At the r²SCAN level, SrLa₄Si₃O₁₃ (P6₃) shows a K_0 of 123 GPa.
At the LDA level, MgAl₂B₆ (R-3m) shows a K_0 of 192 GPa.
At the r²SCAN level, ordered LaGa₀.₅Al₁.₅ (Fmmm) shows a K_0 of 66 GPa.
At the r²SCAN level, Sc₂RhSn (P4/mmm) shows a K_0 of 98 GPa.
At the r²SCAN level, Mn₂Co₂IrPtGa₂ (P-4m2) shows a K_0 of 188 GPa.
At the r2SCAN+U level, CrP₃O₉ (chromium(III) metaphosphate) (P-6c2) shows a K_0 of 61 GPa.
At the PET-OMat-S (machine-learned potential) level, Rh₃Al₅ (P4mm) shows a K_0 of 120 GPa.
At the r²SCAN level, TiTa2Co9 (P-3m1) shows a K_0 of 233 GPa.
According to PBEsol, Cs2Be2Br3Cl3 (P1) has a K_0 of 9 GPa.
At the r²SCAN level, Zr₂Pt₃Al₅ (Cmc2₁) shows a K_0 of 150 GPa.
At the r²SCAN level, SrSbS₃ (Pnma) shows a K_0 of 58 GPa.
According to Stillinger-Weber (force field), Cd3Zn3S4Se2 (C2) has a K_0 of 69 GPa.
At the r²SCAN level, B1 potassium bromide shows a K_0 of 16 GPa. Measurements on it find a bulk modulus of 15 GPa.
At the r²SCAN level, Zr₅Mn (Cmmm) shows a K_0 of 106 GPa.
According to r²SCAN, Zr₂TiNi₃PdAs₄ (Pm) has a K_0 of 143 GPa.
According to MACE-MPA-0 (machine-learned potential), BaSr2MgTe4 (P2/m) has a K_0 of 35 GPa.
According to RPA, NaVSi₂O₆ (C2/c) (lattice parameters and atomic positions from r2SCAN+U) has a K_0 of 120 GPa. As measured, it has a bulk modulus of 114.7 GPa (single crystal, single-crystal XRD in diamond-anvil cell to 11 GPa).
At the r²SCAN level, Ba₃Ho₄O₉ (R32) shows a K_0 of 115 GPa.
At the r²SCAN level, Ca2YZn3 (Cmmm) shows a K_0 of 44 GPa.
At the r²SCAN level, RbB3N2H12 (P21/c) shows a K_0 of 13 GPa.
At the r²SCAN level, Ho2RuPt (Fm-3m) shows a K_0 of 130 GPa.
At the PET-OMAD-S (machine-learned potential) level, LiScSe2 (P-3m1) shows a K_0 of 43 GPa.
According to PBEsol, ordered In₀.₅Ga₀.₅S (C2/c) has a K_0 of 23 GPa.
According to r²SCAN, delta-YPS (Pnma) has a K_0 of 120 GPa. In experiments on Y2Si2O7 (γ, P21/c), the bulk modulus is 112 GPa (ceramic).
According to N12, ordered NaBa₀.₅Sr₀.₅Bi (P-4m2) has a K_0 of 20 GPa.
At the r²SCAN level, Sc3ZrTi (Amm2) shows a K_0 of 67 GPa.
At the PET-OMat-S (machine-learned potential) level, SrRhNi (Imma) shows a K_0 of 89 GPa.
At the r²SCAN level, FeCr₂Te₄ (C2/m) shows a K_0 of 48 GPa.
At the r²SCAN level, TaCoNiAl₅ (Pmm2) (at the lattice parameters of TaNbNiAl₅) shows a K_0 of 97 GPa.
According to r2SCAN+rVV10, Sc₅Tl₂Bi₂ (Cmce) has a K_0 of 71 GPa.
According to r²SCAN, Y3MnGa12 (P4/mmm) has a K_0 of 71 GPa.
At the r²SCAN level, Sr2Pd3Pt (R-3m) shows a K_0 of 100 GPa.